Simulation summary

Task: estimate the DFT (LDA) result for bcc V (pressure: 12 GPa).
Answer: orientation-averaged linear thermal expansion coefficient αL(300 K) 5.979 ppm/°C, average Grüneisen parameter at 300 K 1.359, CP(T = 300 K) 24.05 J/(mol K) and entropy at 298.15 K 28.13 J/(mol K)
Experimentally, V (Im-3m) at ambient pressure has a linear thermal expansion coefficient of 8.28 10⁻⁶/K (298 K), a Grüneisen parameter of 1.3, a heat capacity of 25.6 J/(mol K) (273 K) and a standard entropy of 28.9 J/(mol K) (298.15 K, evaluated compilation).

Task: estimate the DFT-PBEsol result for HgY [Pm-3m, no. 221].
Answer: orientation-averaged linear thermal expansion coefficient αL(300 K) 12.90 ppm/°C, average Grüneisen parameter at 300 K 1.700, CP(T = 300 K) 51.42 J/(mol K) and entropy at 298.15 K 101.34 J/(mol K)

Q: What does DFT-PBEsol give for Ta3ZrC4 [Pm-3m, no. 221]?
A: The orientation-averaged linear thermal expansion coefficient αL(300 K) is 5.260 ppm/°C, the average Grüneisen parameter at 300 K is 1.847, the CP(T = 300 K) is 149.36 J/(mol K) and the entropy at 298.15 K is 152.72 J/(mol K).

Q: What does DFT-PBEsol give for Zn4Se3O [P-43m, no. 215]?
A: The orientation-averaged linear thermal expansion coefficient αL(300 K) is 7.528 ppm/°C, the average Grüneisen parameter at 300 K is 0.883, the CP(T = 300 K) is 185.76 J/(mol K) and the entropy at 298.15 K is 268.56 J/(mol K).

Q: What does DFT-PBE give for B1 CdO?
A: The orientation-averaged linear thermal expansion coefficient αL(300 K) is 14.02 ppm/°C, the average Grüneisen parameter at 300 K is 1.998, the CP(T = 300 K) is 46.26 J/(mol K) and the entropy at 298.15 K is 58.94 J/(mol K).
Experiment gives CdO (Fm-3m) a linear thermal expansion coefficient of 13.2 10⁻⁶/K (293 K), a heat capacity of 43.43 J/(mol K) and a standard entropy of 54.8 J/(mol K) (monteponite, 298.15 K).

Q: What does DFT (LDA) give for rock-salt CsCl?
A: The orientation-averaged linear thermal expansion coefficient αL(300 K) is 24.85 ppm/°C, the average Grüneisen parameter at 300 K is 1.364, the CP(T = 300 K) is 50.54 J/(mol K) and the entropy at 298.15 K is 100.12 J/(mol K).
Measurements on CsCl (CsCl structure, Pm-3m) find a linear thermal expansion coefficient of 47 10⁻⁶/K (300 K, X-ray diffraction) and a Grüneisen parameter of 1.98 (low-temperature limit (T to 0 K)). Measurements on CsCl (CsCl type, Pm-3m) find a standard entropy of 100 J/(mol K) (298 K). Measurements on CsCl (Pm-3m) find a heat capacity of 12.6 cal/(mol K) (298 K).

Q: What does DFT-PBEsol give for AlSb [F-43m]?
A: The orientation-averaged linear thermal expansion coefficient αL(300 K) is 3.948 ppm/°C, the average Grüneisen parameter at 300 K is 0.495, the CP(T = 300 K) is 45.64 J/(mol K) and the entropy at 298.15 K is 66.54 J/(mol K).
In experiments on it, the linear thermal expansion coefficient is 4.88 10⁻⁶/K (zincblende), the Grüneisen parameter is 0.6 (high-temperature value, thermal expansion), the heat capacity is 10.92 cal/(mol K) (273.15 K) and the standard entropy is 63 J/(mol K) (zincblende, 298 K).

Task: estimate the DFT-PBEsol result for ZnMgO2 [P4/mmm, no. 123].
Answer: orientation-averaged linear thermal expansion coefficient αL(300 K) 12.05 ppm/°C, average Grüneisen parameter at 300 K 1.797, CP(T = 300 K) 82.28 J/(mol K) and entropy at 298.15 K 75.08 J/(mol K)

Task: estimate the PET-OMAD-S (machine-learned potential) result for cubic AlP.
Answer: orientation-averaged linear thermal expansion coefficient αL(300 K) 2.857 ppm/°C, average Grüneisen parameter at 300 K 0.423, CP(T = 300 K) 41.48 J/(mol K) and entropy at 298.15 K 43.00 J/(mol K)
In experiments on it, the linear thermal expansion coefficient is 4.5 10⁻⁶/K (zinc blende), the heat capacity is 42 J/(mol K) (298 K) and the standard entropy is 11.3 cal/(mol K) (298 K).

Task: estimate the PET-OMAD-S (machine-learned potential) result for zinc-blende AlAs.
Answer: orientation-averaged linear thermal expansion coefficient αL(300 K) 3.966 ppm/°C, average Grüneisen parameter at 300 K 0.499, CP(T = 300 K) 44.38 J/(mol K) and entropy at 298.15 K 56.24 J/(mol K)
When AlAs (F-43m) is measured, the linear thermal expansion coefficient is 5.2 10⁻⁶/K (sphalerite, 300 to 1100 K, mean, from lattice parameter data), the Grüneisen parameter is 0.66 (high-temperature value, thermal expansion), the heat capacity is 45.8 J/(mol K) (298.15 K) and the standard entropy is 60.2 J/(mol K) (cubic, 298 K).

Q: What does PET-OMAD-S (machine-learned potential) give for Y2AsP [P4/mmm]?
A: The orientation-averaged linear thermal expansion coefficient αL(300 K) is 9.246 ppm/°C, the average Grüneisen parameter at 300 K is 1.294, the CP(T = 300 K) is 94.48 J/(mol K) and the entropy at 298.15 K is 125.44 J/(mol K).

Q: What does PET-OMAD-S (machine-learned potential) give for rock-salt BaO [Fm-3m]?
A: The orientation-averaged linear thermal expansion coefficient αL(300 K) is 17.85 ppm/°C, the average Grüneisen parameter at 300 K is 2.066, the CP(T = 300 K) is 48.74 J/(mol K) and the entropy at 298.15 K is 75.10 J/(mol K).
As measured, it has a linear thermal expansion coefficient of 12.8 10⁻⁶/K, a Grüneisen parameter of 1.598 (rock salt, 296 K), a heat capacity of 47 J/(mol K) (298 K) and a standard entropy of 70.42 J/(mol K) (298 K).

Q: What does DFT-PBEsol give for Zn4Te3O [P-43m, no. 215]?
A: The orientation-averaged linear thermal expansion coefficient αL(300 K) is 7.754 ppm/°C, the average Grüneisen parameter at 300 K is 0.857, the CP(T = 300 K) is 190.40 J/(mol K) and the entropy at 298.15 K is 311.28 J/(mol K).

Q: What does DFT (LDA) give for cubic InP [F-43m, no. 216] (pressure: 6 GPa)?
A: The orientation-averaged linear thermal expansion coefficient αL(300 K) is 0.942 ppm/°C, the average Grüneisen parameter at 300 K is 0.173, the CP(T = 300 K) is 44.20 J/(mol K) and the entropy at 298.15 K is 62.50 J/(mol K).
As measured, InP (F-43m) at ambient pressure has a Grüneisen parameter of 0.6 (high-temperature value, thermal expansion), a heat capacity of 45.8 J/(mol K) and a standard entropy of 59.8 J/(mol K) (298.15 K, evaluated compilation). As measured, InP (cubic, F-43m) at ambient pressure has a linear thermal expansion coefficient of 4.5 10⁻⁶/K.

Task: estimate the DFT-PBEsol result for rock-salt RbCl [Fm-3m, no. 225].
Answer: orientation-averaged linear thermal expansion coefficient αL(300 K) 37.17 ppm/°C, average Grüneisen parameter at 300 K 1.605, CP(T = 300 K) 51.62 J/(mol K) and entropy at 298.15 K 95.06 J/(mol K)
Experimentally, it has a linear thermal expansion coefficient of 36 10⁻⁶/K (300 K), a Grüneisen parameter of 1.57 (NaCl structure, 298 K, thermal expansion data), a heat capacity of 12.3 cal/(mol K) (298 K) and a standard entropy of 95.9 J/(mol K) (B1, 298.15 K).

Q: What does DFT-PBEsol give for KH [Fm-3m] (remark: doubtful)?
A: The orientation-averaged linear thermal expansion coefficient αL(300 K) is 36.29 ppm/°C, the average Grüneisen parameter at 300 K is 1.134, the CP(T = 300 K) is 39.18 J/(mol K) and the entropy at 298.15 K is 50.34 J/(mol K).
In the lab, it shows a linear thermal expansion coefficient of 39 10⁻⁶/K (293 to 673 K) and a heat capacity of 37.91 J/(mol K) (B1, 298 K).